crystal, symmetry, system, theory, remark, energy of formation [eV/atom], experiment
Cs3AuSn4, P-4m2, -, DFT (r2SCAN), -, -0.38, -
SrCaSnO4, Pmc2_1, -, PBEsol+D3(BJ), -, -2.68, -
NbW2MoS8, P3m1, -, MS0, doubtful: it includes the strain energy of another functional's geometry, -0.84, -
Pb7V4O8F18, P21/c, -, DFT (r2SCAN), -, -2.63, -
Rb2Gd2TeS3, P3m1, -, r2SCAN+rVV10, -, -1.99, -
Ba2AlZrS5, Cmc2_1, -, r2SCAN+rVV10, -, -1.98, -
Cu2MgSnTe4, I-42m, -, hybrid DFT (HSE06), -, -0.45, -
Au2GaAlSe4, I-4, -, r2SCAN+rVV10, -, -0.44, -
Ti4TaCu3, P4/mmm, -, AM05, -, -0.02, -
Sn3CoNi12, P4/mmm, -, SevenNet-0 (machine-learned potential), -, -0.12, -
Cs4CuBr3, Cmmm, -, vdW-DF2, -, -1.58, -
PdPt3Ag2Ga2, I4mm, -, SevenNet-l3i5 (machine-learned potential), -, -0.42, -
kyawthuite (bismuth antimonate), C2/c, -, PBE+D3, -, -1.42, -
PtSnO, Pca2_1, -, hybrid DFT (HSE06), -, -0.69, -
dicobalt trioxide, Ia-3, -, AM05, doubtful: it includes the strain energy of another functional's geometry, -0.98, -
Ge0.633Ru0.367Te, R3m, random alloy, r2SCAN+rVV10, "The cell didn't keep the structure that is given, since its atoms moved up to 1.5 Å from their sites, so its values are those of a distorted form", 0.09, -
MgIrSb, F-43m, -, DFT (LDA), -, -0.40, -
EuOsRhSi2, I-4m2, -, DFT (r2SCAN), -, -0.88, -
Ca3Ni2Ge3, Cmcm, -, DFT (r2SCAN), -, -0.60, -
Zn3MnVN4, P2_1, -, DFT (r2SCAN), -, -0.43, -
K2PrSmS4, P2/m, -, r2SCAN+rVV10, -, -2.15, -
Y2GaSi2, Immm, -, DFT-PBEsol, -, -0.79, -
Ti3CoIr2, Cmmm, -, DFT (r2SCAN), -, -0.79, -
NdPt2, Fd-3m, -, BLYP, -, -1.08, "formation enthalpy = -293.8 kJ/mol (powder, direct synthesis calorimetry)"
Hf3ZrCN3, Pm-3m, -, DFT (r2SCAN), -, -1.74, -
HfSnS4, P2/m, -, SOGGA, doubtful: it includes the strain energy of another functional's geometry, -0.95, -
CaInO2Cl, C2/m, -, hybrid DFT (HSE06), -, -2.19, -
MgLaIr2Ge2, P-3m1, -, TM, doubtful: it includes the strain energy of another functional's geometry, -0.70, -
NiPd5Zn2, Pbam, -, DFT (r2SCAN), -, -0.32, -
Ta3W2B12, R-3m, -, DFT (r2SCAN), -, -0.45, -
Hf2AlSi2, Immm, -, DFT (r2SCAN), -, -0.67, -
Ga5Al3N5As3, Pm, -, hybrid DFT (HSE06), doubtful: it includes the strain energy of another functional's geometry, -0.02, -